crystal  space group  system  theory  remark  result  measured
Pt2Co5NiGe4  Fmm2  -  HSE06  doubtful: the cell isn't fully relaxed  calculated band gap 0.0 eV  -
C20H13I  R-3, no. 148  -  HSE06  -  calculated band gap 4.0 eV  -
As1 Hg1 In1 Se1  R3m, no. 160  lanthanum incorporated on the mercury sublattice (LaHg)  r2SCAN+rVV10 with HSE06 band edges  -  transition level above valence band (+1/0) 0.20 eV; transition level below conduction band (+1/0) 0.00 eV  -
Mn2Nb2O7  C2/m  (021) surface, ending in O over O  r2SCAN+U  -  moment within spheres of topmost atoms (Mn) 4.02 μB  -
TiCr2  Fd-3m  -  the RPA on formation and cohesion (on r2SCAN's orbitals)  -  cohesive energy by the RPA 4.05 eV per atom  -
Ba2 Ca1 O6 Pd1  Fm-3m, no. 225  -  r²SCAN  -  field gradient Vzz (Ba) 0.00 ×10²¹ V/m²; field gradient Vzz (Ca) 0.00 ×10²¹ V/m²; field gradient Vzz (Pd) 0.00 ×10²¹ V/m²; field gradient Vzz (O) 8.79 ×10²¹ V/m²; field gradient's asymmetry (O) 0.00; quadrupole coupling size (O) 5.44 MHz  -
Ca2 Ni1 O6 Pt1  C2/m, no. 12  -  r2SCAN+U  -  states at Fermi level with spin-orbit coupling 0.31 per eV per atom  -
Cs2 O7 S2  C2/c, no. 15  -  r²SCAN  -  energy above hull 0.0 meV/atom; cohesive energy 4.27 eV/atom; density 3.43 g/cm³  -
Bi2 O6 Pt1  Pna2_1, no. 33  -  r2SCAN+rVV10  -  formation energy -1.0 eV/atom  -
zinc-blende CdS  F-43m, no. 216  -  r²SCAN  -  volume 25 Å³/atom  volume = 24.81 Å³/atom (diffraction)
Al2 Ga2 La1 Mg1  P-3m1, no. 164  -  r²SCAN  -  nearest neighbours (Ga–Al) 2.62 Å; nearest neighbours (Mg–Al) 2.93 Å; nearest neighbours (La–Ga) 3.29 Å  -
Ba1 Cu1 F7 Ni1  C2, no. 5  -  r2SCAN+U  -  energy above hull 0.0 meV/atom; density 5.12 g/cm³  -
α-BiFeO3  -  -0.5% axial strain in the [0001] direction  MACE-MPA-0 (machine-learned potential)  -  energy relative to the unstrained cell 0.111 meV/atom; uniaxial stress, positive in tension -0.573 GPa  -
In4 Te3  Pnnm, no. 58  -  SCAN  -  lattice constant a 12.915 Å; lattice constant b 16.030 Å; lattice constant c 4.443 Å  a = 12.749 Å (single crystal, single-crystal X-ray diffraction, on the paper's own axes)
Fe4SnSb12  Im-3  -  r²SCAN  -  mean Bader charge (Fe) 0.08 e; mean Bader charge (Sn) 0.43 e; mean Bader charge (Sb) -0.06 e  -
K1 Lu1 Te2  R-3m, no. 166  -  MACE-MPA-0 (machine-learned potential)  -  formation energy -1.4 eV/atom  -